[DFT-PBE] thortveitite-type In2Ge2O7 (space group C2/m), (110) surface, 10.6 Å film: surface ionization energy = 7.38 eV
[r2SCAN+rVV10] LiBiMgCl6 (lithium bismuth magnesium chloride) (space group R3): holes' distance to the next band at their edge = 0.57 eV, electrons' least distance to the next band, among the states near their edge = 0.82 eV, holes' least distance to the next band, among the states near their edge = 0.37 eV
[r2SCAN+rVV10] BaU2O7 (space group I41/amd): density = 8.00 g/cm³, energy above competing phases = -20 meV/atom, cohesive energy = 6.82 eV/atom
[LDA (VWN)] TaP (tantalum phosphide) (space group P-6m2), with the lattice vectors of MoP: density of states within about 0.2 eV of the Fermi level = 0.158 states/eV per atom, mean Fermi velocity = 4.546 10⁵ m/s
[PET-OMAD-S+D3(BJ) (machine-learned potential)] As1 Br1 Zn2, ultrathin sheet, 180°-twisted bilayer, Br-on-Br stacking: binding energy of the two layers = 0.371 J/m²
[DFT-PBEsol] InN (indium nitride), under 20 GPa pressure: elastic constant C44 = 38.90 GPa, Poisson's ratio (Hill average) = 0.411, longitudinal speed of sound in a polycrystal = 5.970 km/s, transverse speed of sound in a polycrystal = 2.317 km/s, elastic Debye temperature = 326.6 K; vs experimental value: InN (P63mc): C44 = 55 GPa (film, grazing-incidence inelastic x-ray scattering); InN (P63mc) at ambient pressure: Debye temperature = 660 K (calorimetric, fit over narrow temperature range, heat capacity Debye fit)
[optB86b-vdW] delafossite CuRhO2 (space group R-3m), under biaxial strain of +0.8% in the (0001) plane: calculated smallest direct gap = 1.071 eV
[PBEsol+D3] ordered Ga0.5Al0.5N (space group P4/mmm), under biaxial strain of +2.4% in the (001) plane: calculated smallest direct gap = 1.626 eV